Computed values

With PET-OMAD-S (machine-learned potential), we obtain for MgCu2 Laves phase a lowest optical-branch frequency at the BZ center (negative for an imaginary mode) of 102.7 1/cm, an orientation-averaged linear thermal expansion coefficient αL(300 K) of 16.75 10⁻⁶/K, a Grüneisen constant γ at room temperature of 1.698, a heat capacity at constant pressure (300 K) of 72.09 J/(mol K) and a S at 298.15 K of 95.73 J/(mol K). In experiments on it, the heat capacity is 73.41 J/(mol K) (290 to 373 K, mean over 17-100 C) and the standard entropy is 97.9 J/(mol K) (cubic, 298 K).

With PBEsol, quasi-harmonic to first order, at constant pressure, with the electrons' part, if any, we obtain for TbPd2PtSi [P4mm, #99] a molar heat capacity Cp at room temperature using the PBEsol functional of 120.5 J/(mol K).

With r2SCAN, harmonic, we obtain for Li2PbF6 [P-31m, #162] (element: Pb) an upper edge divided by lower edge of the lowest-frequency gap in the r2SCAN phonon spectrum (set to 1 without a gap) of 1, a ZPVE (r²SCAN) of 52.9 meV per atom, a r2SCAN vibrational entropy at 298 K of 207.0 J/(mol K), a centroid of the Pb-projected phonon DOS calculated with r2SCAN of 139 1/cm, an average force constant of the Pb atoms from the r2SCAN meta-GGA of 461 N/m and a one-dimensional root-mean-square displacement of lead at 0 K from r2SCAN of 0.0308 Å.

With a learned potential, harmonic, on a structure that the potential relaxed and DFT didn't, we obtain for Pt4SiH2 [I4/mmm, #139] (element: H) an upper-to-lower edge frequency ratio of the lowest phonon band gap (machine-learning potential, 1 if no gap) of 1.39, a ZPE (MLIP) of 50.8 meV per atom, a harmonic lattice entropy at 298 K from ML force field phonons of 191.1 J/(mol K), a centroid of the H partial VDOS from a machine-learned force field (MLFF) of 524 1/cm and a one-dimensional root-mean-square displacement of hydrogen at 298 K (MLIP) of 0.216 Å.

With PET-OMAD-S (machine-learned potential), we obtain for 3C-SiC [F-43m] an orientation-averaged linear thermal expansion coefficient αL(300 K) of 2.400 10⁻⁶/K, a Grüneisen constant γ at room temperature of 0.697, a heat capacity at constant pressure (300 K) of 27.46 J/(mol K) and a S at 298.15 K of 17.322 J/(mol K). Experimentally, it has a linear thermal expansion coefficient of 4.3 10⁻⁶/K (β, ceramic), a heat capacity of 26.8 J/(mol K) (β, 298.15 K) and a standard entropy of 16.61 J/(mol K) (β, cubic, 298 K). Experimentally, SiC (phase not stated) has a Grüneisen parameter of 0.76 (high-temperature value, thermal expansion).

Calculations on Sc5As3P [P4/nmm, #129] with PBEsol, quasi-harmonic to first order, at constant pressure yield a molar heat capacity Cp at room temperature using the PBEsol functional of 212.4 J/(mol K).

Calculations on gamma-CuI [F-43m] with PET-OMAD-S (machine-learned potential) yield an orientation-averaged linear thermal expansion coefficient αL(300 K) of 13.03 10⁻⁶/K, a Grüneisen constant γ at room temperature of 1.244, a heat capacity at constant pressure (300 K) of 49.28 J/(mol K) and a S at 298.15 K of 89.78 J/(mol K). Experiment gives it a linear thermal expansion coefficient of 19.2 10⁻⁶/K, a heat capacity of 52.6 J/(mol K) (sphalerite) and a standard entropy of 96.6 J/(mol K) (zincblende).

With DFT (PBE), we obtain for rock-salt BaS [Fm-3m] an orientation-averaged linear thermal expansion coefficient αL(300 K) of 14.82 10⁻⁶/K, a Grüneisen constant γ at room temperature of 1.554, a heat capacity at constant pressure (300 K) of 49.18 J/(mol K) and a S at 298.15 K of 80.66 J/(mol K). As measured, BaS (Fm-3m) has a linear thermal expansion coefficient of 12 10⁻⁶/K (cubic, 298 to 1273 K), a heat capacity of 49.4 J/(mol K) (298.15 K, evaluated compilation) and a standard entropy of 18.7 cal/(mol K) (298.15 K, low-temperature calorimetry).

Calculations on Al3P2Sb [P3m1, #156] with PET-OMAD-S (machine-learned potential) yield a S at 298.15 K of 155.64 J/(mol K).

With PBEsol, harmonic, at constant volume, we obtain for Ta2NiH [I4/mcm, #140] (element: H) a PBEsol harmonic phonon heat capacity CV at 298 K of 72.8 J/(mol K).

Calculations on LiCdBi [F-43m] with PBEsol, quasi-harmonic to first order, at constant pressure yield a molar heat capacity Cp at room temperature using the PBEsol functional of 73.5 J/(mol K).

Calculations on rock-salt ScN [Fm-3m] with r2SCAN, harmonic yield a r2SCAN vibrational entropy at 298 K of 30.2 J/(mol K), a min. cell-doubling phonon freq. (r2SCAN, imaginary as negative) of 212 1/cm, a largest vibrational wavenumber at the Brillouin-zone centre (r2SCAN, LO shift omitted) of 300 1/cm, a ⟨ωph⟩ (r2SCAN) of 381 1/cm, a ZPVE (r²SCAN) of 70.9 meV per atom and a wavenumber of the largest imaginary mode at the r²SCAN level (written as negative, 0 if absent) of 0 1/cm. When ScN (Fm-3m) is measured, the standard entropy is 30 J/(mol K). When ScN (Fm-3m) is measured, the highest zone-centre phonon is 340.7 cm⁻¹ (film, spectroscopic ellipsometry).

With DFT (PBEsol), we obtain for c-BP an orientation-averaged linear thermal expansion coefficient αL(300 K) of 2.891 10⁻⁶/K, a Grüneisen constant γ at room temperature of 0.697, a heat capacity at constant pressure (300 K) of 29.38 J/(mol K) and a S at 298.15 K of 19.816 J/(mol K). When it is measured, the linear thermal expansion coefficient is 2.94 10⁻⁶/K (zincblende), the heat capacity is 30.25 J/(mol K) (zincblende, 298.15 K) and the standard entropy is 6.4 cal/(mol K) (cubic, 298 K).

With DFT (PBEsol), we obtain for B2 BePd [Pm-3m, #221] an orientation-averaged linear thermal expansion coefficient αL(300 K) of 10.65 10⁻⁶/K, a Grüneisen constant γ at room temperature of 1.906, a heat capacity at constant pressure (300 K) of 43.66 J/(mol K) and a S at 298.15 K of 48.04 J/(mol K).

With DFT (PBE), we obtain for rock-salt ZrC [Fm-3m, #225] (at 6 GPa) an orientation-averaged linear thermal expansion coefficient αL(300 K) of 5.087 10⁻⁶/K, a Grüneisen constant γ at room temperature of 1.539, a heat capacity at constant pressure (300 K) of 37.74 J/(mol K) and a S at 298.15 K of 32.76 J/(mol K). In experiments on ZrC (Fm-3m) at ambient pressure, the linear thermal expansion coefficient is 6.73 10⁻⁶/K (293 to 1373 K), the heat capacity is 37.899 J/(mol K) (single crystal, 298.15 K) and the standard entropy is 7.96 cal/(mol K) (single crystal, 298.15 K).

With PBEsol, harmonic, we obtain for rhombohedral BaTiO3 [R3m] a top-to-bottom frequency ratio of the lowest-lying gap in the PBEsol phonon spectrum (1 when there is no gap) of 1.11, a zero-point vibrational energy calculated with PBEsol of 58.1 meV per atom and a harmonic lattice entropy at 298 K from PBEsol phonons of 108.0 J/(mol K). Experimentally, BaTiO3 (P4mm) has a standard entropy of 107.9 J/(mol K) (298 K).

Calculations on AlB2-type YB2 with PET-OMAD-S (machine-learned potential) yield a lowest optical-branch frequency at the BZ center (negative for an imaginary mode) of 349.3 1/cm, an orientation-averaged linear thermal expansion coefficient αL(300 K) of 7.386 10⁻⁶/K, an α⊥c(300 K) of 7.932 10⁻⁶/K, an αc at room temperature of 6.293 10⁻⁶/K, a Grüneisen constant γ at room temperature of 1.347 and a heat capacity at constant pressure (300 K) of 54.57 J/(mol K). In the lab, YB2 (P6/mmm) shows a linear thermal expansion coefficient of 9.4 10⁻⁶/K (AlB2 type, along a, 293 to 873 K), a linear thermal expansion coefficient of 9.4 10⁻⁶/K (in the basal plane, 300 to 900 K) and a linear thermal expansion coefficient of 8.5 10⁻⁶/K (along c, 300 to 900 K).

With self-consistent phonons (a learned potential corrected by PBEsol, on DFT's structure as the potential relaxed it when warm), we obtain for Na3As [Fm-3m, #225] (temperature: 300) a SCPH phonon free energy at room temperature using a machine-learned potential corrected to PBEsol of -45.2 meV per atom, a lattice vibrational contribution to the entropy at room temperature within SCPH on a PBEsol-corrected potential of 159.6 J/(mol K) and a SCPH phonon stabilisation temperature with an interatomic potential corrected to PBEsol of 50 K. Measurements on Na3As (P63/mmc) find a standard entropy of 130 J/(mol K) (single crystal, 298.15 K).

With DFT (PBEsol), we obtain for VW3 [Fm-3m, #225] an orientation-averaged linear thermal expansion coefficient αL(300 K) of 4.671 10⁻⁶/K, a Grüneisen constant γ at room temperature of 1.602, a heat capacity at constant pressure (300 K) of 94.40 J/(mol K) and a S at 298.15 K of 118.92 J/(mol K).

With r2SCAN+rVV10, harmonic, at constant volume, we obtain for GeOsSe [P2_1/c, #14] (element: Ge) a lattice specific heat at 298 K in the harmonic approximation (r2SCAN) of 69.3 J/(mol K).

Calculations on Zr2TiO3S3 [P31m] with r2SCAN+D4, harmonic, at constant volume yield a lattice specific heat at 298 K in the harmonic approximation (r2SCAN) of 186.3 J/(mol K).

Calculations on defect chalcopyrite HgGa2S4 with DFT (PBEsol) yield a lowest optical-branch frequency at the BZ center (negative for an imaginary mode) of 59.33 1/cm, an orientation-averaged linear thermal expansion coefficient αL(300 K) of 8.721 10⁻⁶/K, a Grüneisen constant γ at room temperature of 0.636, a heat capacity at constant pressure (300 K) of 158.69 J/(mol K) and a S at 298.15 K of 225.47 J/(mol K).

Calculations on KNa2BeF5 [I4/mcm, #140] (element: Na) with a learned potential, harmonic, at constant volume, on a structure that the potential relaxed and DFT didn't yield a harmonic heat capacity at 298 K by a learned potential of 185.4 J/(mol K).

With DFT (PBEsol), we obtain for rock-salt YAs [Fm-3m] an orientation-averaged linear thermal expansion coefficient αL(300 K) of 10.14 10⁻⁶/K, a Grüneisen constant γ at room temperature of 1.514, a heat capacity at constant pressure (300 K) of 48.34 J/(mol K) and a S at 298.15 K of 67.38 J/(mol K).

Calculations on NdPd2Ag5 [I4/mmm, #139] with PBEsol, harmonic, at constant volume yield a PBEsol harmonic phonon heat capacity CV at 298 K of 194.4 J/(mol K).

Calculations on YCu [Pm-3m, #221] with PET-OMAD-S (machine-learned potential) yield an orientation-averaged linear thermal expansion coefficient αL(300 K) of 14.37 10⁻⁶/K, a Grüneisen constant γ at room temperature of 1.551, a heat capacity at constant pressure (300 K) of 49.60 J/(mol K) and a S at 298.15 K of 85.04 J/(mol K).

Calculations on CsBi2ClF6 [Imm2, #44] with r2SCAN+rVV10, harmonic yield an upper edge divided by lower edge of the lowest-frequency gap in the r2SCAN phonon spectrum (set to 1 without a gap) of 1.04, a ZPVE (r²SCAN) of 35.8 meV per atom and a r2SCAN vibrational entropy at 298 K of 346 J/(mol K).

With DFT (PBEsol), we obtain for ordered Hf0.5Ti0.5N [P4/mmm, #123] an orientation-averaged linear thermal expansion coefficient αL(300 K) of 6.480 10⁻⁶/K, a Grüneisen constant γ at room temperature of 1.829, a heat capacity at constant pressure (300 K) of 39.32 J/(mol K) and a S at 298.15 K of 38.10 J/(mol K).

Calculations on Cu3RhCl6 [R3] with PET-MAD, harmonic, on a structure that the potential relaxed and DFT didn't yield an upper-to-lower edge frequency ratio of the lowest phonon band gap (machine-learning potential, 1 if no gap) of 1.15, a ZPE (MLIP) of 32.8 meV per atom and a harmonic lattice entropy at 298 K from ML force field phonons of 372 J/(mol K).

Calculations on CsBiSe2 [R-3m] with PET-OMAD-S (machine-learned potential) yield a lowest optical-branch frequency at the BZ center (negative for an imaginary mode) of 40.36 1/cm, an orientation-averaged linear thermal expansion coefficient αL(300 K) of 24.31 10⁻⁶/K, an α⊥c(300 K) of -13.26 10⁻⁶/K, an αc at room temperature of 99.43 10⁻⁶/K, a Grüneisen constant γ at room temperature of 1.884 and a heat capacity at constant pressure (300 K) of 102.16 J/(mol K).

With a learned potential, harmonic, at constant volume, on a structure that the potential relaxed and DFT didn't, we obtain for Al7Se10 [R32] a harmonic heat capacity at 298 K by a learned potential of 379 J/(mol K).

With PET-MAD corrected by r2SCAN, by thermodynamic integration, we obtain for Sr3Zr2O7 [I4/mmm] a melting point of 2496 K, a heat of fusion by a potential corrected by DFT of 334 kJ/mol and a relative volume change upon melting from a DFT-corrected interatomic potential of 17.8 %.